formula & symmetry & system & observed & functional & calculated band gap [eV] \\
\hline
RbBeI$_{3}$ & C2/m & - & - & DFT-HSE06 & 4.98 \\
SrBi$_{2}$ZrO$_{6}$ & R3 & external pressure of 8 GPa & - & DFT-PBEsol & 2.97 \\
Hf$_{2}$PdIn & P4/mmm & in the Hf$_{2}$CuIn lattice & - & r²SCAN-L & 0.00 \\
SrBi$_{2}$O$_{4}$ & C2/m & biaxial ε$_{∥}$ = -3%, (100) plane & - & rMS-RPBEl & 2.99 \\
Cu3TeS4 & Pmn21 & - & - & DFT-HSE06 & 0.00 \\
La$_{2}$Au$_{4}$Ga$_{3}$Sb & P$\bar{4}$m2 & - & - & DFT-r2SCAN & 0.00 \\
Y$_{5}$RhAu$_{4}$(110) surface & P4/mmm & 9.9 Å thick & - & r²SCAN+D3(BJ)+SOC & 0.00 \\
Al2SnSe & I-42d & +3% biaxial strain in the (110) plane & - & M08-SO & 2.92 \\
alpha-NaVO$_{3}$ & - & - & band gap 3.1 eV (powder, 295 K, diffuse reflectance) & DFT-r2SCAN & 3.62 \\
Co$_{3}$Al$_{2}$Si & P4/mmm & ferromagnetic configuration & - & mBEEF & 0.00 \\
D0a TaNi$_{3}$ & - & biaxial ε$_{∥}$ = -1.5%, (001) plane & - & DFT-PBEsol & 0.00 \\
Cs2RbZrOF5 & I4mm & - & - & DFT-HSE06 & 6.40 \\